Compound & Space group & Case & Method & Remark & Result & measured \\
\hline
SrTaO2N & Cc & - & r²SCAN shifted to the HSE06 gap & - & theoretical onset above band gap 0.21 eV; onset of direct absorption at 10 per μm 3.24 eV; direct absorption at 589 nm 0.00 per μm; efficiency of an ideal solar cell 0.5 μm thick by direct absorption 10.9 % & - \\
Ni11GaGe4Si2O24 & P-3m1 & double counting: following, bands: r2scan, kelvin: 600, wavelength: 5000 & r²SCAN+DMFT at 600 K with no U on the anions & - & paramagnet's gap in DMFT's optics 0.0 eV; reflectance at 5000 nm by DMFT 71 %; absorption coefficient at 5000 nm by DMFT 16.8 per μm; weight of the conductivity under 0.5 eV by DMFT, as a share of the bands' 21 %; solar absorptance of a flat surface by DMFT 84 %; daylight transmittance of a metal's 10 nm film by DMFT 95 % & - \\
Ba4ZnBi5 & C2/m, No. 12 & - & GGA-PBEsol & - & transverse speed of sound in a polycrystal 1.354 km/s; elastic Debye temperature 136.5 K & - \\
TiS & P6_3/mmc, No. 194 & 3 GPa & DFT-LDA & - & volume 13.7 Å³/atom & TiS (P63/mmc) at ambient pressure: volume = 15.18 Å³/atom (diffraction) \\
Sm2CrCo3Si4 & P-4m2, No. 115 & double counting: fixed, bands: r2scan, kelvin: 600 & r²SCAN+DMFT at 600 K with a fixed double counting & 4f levels left out & magnetic ions' share of the states at the poorer edge of the gap by DMFT, taken as 0 if there is no gap or a wide band sets it 0.00 % & - \\
Rb2HfI2Cl4 & I4/mmm, No. 139 & - & r²SCAN+rVV10 & - & band centre from the valence band top (filled shells, Cl 3p) -2.29 eV & - \\
CaAuAs & P-62m, No. 189 & - & PET-OMAD-S (machine-learned potential) & - & energy of formation -0.84 eV/atom & - \\
wurtzite-stannite Cu2ZnSnS4 & - & Sb_Sn center & r²SCAN with HSE06 band edges & - & unpaired electrons (charge +1) 0.00; unpaired electrons (charge 0) 1; unpaired electrons (charge -1) 0.00 & - \\